First-principles data

compound; symmetry; system; method; room-temperature resistivity [μΩ cm]; lab value
RuMoNbTi; No. 216; -; PBEsol; 16.1; -
C15 ZrMo2; Fd-3m; at 10 GPa; r2SCAN; 11.6; -
AlB2-type yttrium diboride; -; +0.75% equibiaxial strain in (10-10); r2SCAN; 15.2; unstrained YB2 (P6/mmm): resistivity 39 μΩ cm (300 K)
Li2AuIn; F-43m; -; PBEsol; 8.9; -
ReMoB; No. 69; -; PBEsol; 21.3; -
rock-salt lanthanum monosulfide; -; +1% equibiaxial strain in (001); r2SCAN; 18.8; unstrained LaS (Fm-3m): resistivity 25 μΩ cm (295 K)
Ni2CaP2; No. 139; -; PBEsol; 12.4; -
Mo2Nb; No. 139; -; r2SCAN; 4.5; -